When BeHg2Te3 [#36] is calculated with PBEsol, the bulk modulus B is 47 GPa. When CCuMnY2 [#123] is calculated with r²SCAN, the bulk modulus B is 92 GPa. When AlInO4Zn [#160] is calculated with r²SCAN, the bulk modulus B is 187 GPa. When Ta5Te2Tl2 [#139] is calculated with PBEsol, the bulk modulus B is 58 GPa. When BiF4Li [#88] is calculated with r²SCAN, the bulk modulus B is 79 GPa. We ran MACE-MPA-0 (machine-learned potential) on InK3O6Tl2 [#12] and found that its bulk modulus B is 72 GPa. When B2Gd3Ni7 [#194] is calculated with r²SCAN, the bulk modulus B is 143 GPa. When Ca2O5PdSr [#71] is calculated with r²SCAN, the bulk modulus B is 128 GPa. We ran PBEsol on Ti2Mo2C3 [C2/m] and found that its bulk modulus B is 245 GPa. We ran PET-OMat-S (machine-learned potential) on N2Sc2Ti [#71] and found that its bulk modulus B is 153 GPa. When C2H6N4S [#2] is calculated with r2SCAN+rVV10, the bulk modulus B is 14 GPa. We ran r²SCAN on B2Cr5P [#140] and found that its bulk modulus B is 180 GPa. When FeMgO7P2 [#2] is calculated with r2SCAN+U, the bulk modulus B is 64 GPa. When As3Sc4Se [#221] is calculated with PBEsol, the bulk modulus B is 94 GPa. We ran r2SCAN+rVV10 on La6SbAs2Te3 [C2/m] and found that its bulk modulus B is 63 GPa. We ran r²SCAN on C6HfTa5 [#12] and found that its bulk modulus B is 324 GPa. We ran r²SCAN on ordered Cd0.8Zn0.2O [#160] and found that its bulk modulus B is 111 GPa. When scheelite-type GeO4Zr is calculated with r²SCAN, the bulk modulus B is 228 GPa. In the lab, it shows a bulk modulus of 238 GPa (high-pressure angle-dispersive powder X-ray diffraction). When AuNbTi [#164] is calculated with PET-OMAD-S (machine-learned potential), the bulk modulus B is 155 GPa. When Sc2SnP [R-3m] is calculated with r²SCAN, the bulk modulus B is 80 GPa. We ran PBEsol on Al3AsP2 [#44] and found that its bulk modulus B is 82 GPa. When P2ScTi2Zr [#107] is calculated with PBEsol, the bulk modulus B is 143 GPa. We ran r²SCAN on tetragonal antiperovskite AsCr3N and found that its bulk modulus B is 153 GPa. We ran r²SCAN on In4PbSr3 [#63] and found that its bulk modulus B is 37 GPa.